tetragonal CeCo2Si2 (space group I4/mmm, tetragonal) by DFT-PBEsol → mass per unit volume 7.121 g/cm³, mean nearest-neighbor separation 2.417 Å, length of lattice vector a 3.885 Å, lattice constant c 9.705 Å, ⟨d_NN⟩ (Co site, 4-fold coordination) 2.266 Å [measured: a = 3.96, c = 9.78 Å (diffraction)]
amorphous germanium-arsenic-sulfur (38 at.% Ge, 15 at.% As and 47 at.% S) by a learned potential → ρ_mass 3.508 g/cm³, total atom concentration 39.187 atoms/nm³, mean coordination number ⟨r⟩ 2.870